Simulation summary

crystal; symmetry; case; method; result; experiment
ZnSnP₂; P4̄m2; -; HSE06; "n-type Fermi surface complexity factor N_v*K* from HSE06 2.2; smallest principal electron effective mass (HSE06) 0.18 m_0; HSE06 electron effective mass along the heaviest direction 0.21 m_0; smallest HSE06-calculated vertical energy difference between the electron band and the next band near the CB edge 0.62 eV; assured n-type complexity factor calculated with the HSE06 hybrid functional 1.3; assured DOS mass m_d* for electrons from HSE06 0.18 m_0"; -
B1 ZnO; -; -1.5% axial strain in the [111] direction; PBEsol; "strain energy 1.537 meV per atom; uniaxial tensile stress (negative in compression) -3.215 GPa"; -
CaGa₂O(BO₃)₂; R32; -; a hybrid's calculation of manganese's light (HSE06 ΔSCF on r2SCAN+U's structure, scaled to measurement); E_em(Mn²⁺) 2.174 eV; -
TlCeNiF₆; P3̄1c; -; r2SCAN+U; "energy above the convex hull 134 meV per atom; ρ_calc 5.07 g/cm³"; -
Lu₅GaS₉; P1̄; manganese dopant on a gallium site (MnGa); r2SCAN with HSE06 band edges; "number of unpaired electrons in the +1 charge state 3; number of unpaired electrons in the 0 charge state 4; number of unpaired electrons in the -1 charge state 5"; -
chalcopyrite ZnGeP₂; I4̄2d; r²SCAN-relaxed geometry; B3LYP; calculated minimum direct energy gap 2.55 eV; smallest direct gap = 2.34 eV (300 K, reflectance spectra)
NaLa2TaO6; P21/c; at 300 K; r²SCAN; "lattice heat conductivity 2.1 W m-1 K-1; monoisotopic lattice thermal conductivity 2.1 W m-1 K-1; lattice thermal conductivity at a crystallite size of 100 nm 1.6 W m-1 K-1; lattice thermal diffusivity 0.86 mm²/s; isochoric heat capacity per unit volume 2.43 MJ/(m³ K); heat-capacity-weighted anharmonic phonon linewidth as a percentage of frequency 4.1"; -
FrFe₂F₆; I4₁/amd; -; r2SCAN+U; net magnetization 0.0 μB/atom; -
ZrNiRuAl; F-43m; -; r²SCAN; atomic volume 15 Å3/atom; -
YRuP; P6̄2m; -; r²SCAN; "interband contribution to ε_2 at 3 eV 15; interband contribution to ε_2 at 5 eV 8.9"; -
Pd5SbGe; P4/mmm; -; LDA; calculated band-gap energy 0.0 eV; -
1L-LaOBr/1L-GeH; -; -; r2SCAN+rVV10 with HSE06 band edges; conduction band offset ΔE_c (positive if lower in GeH) 0.807 eV; -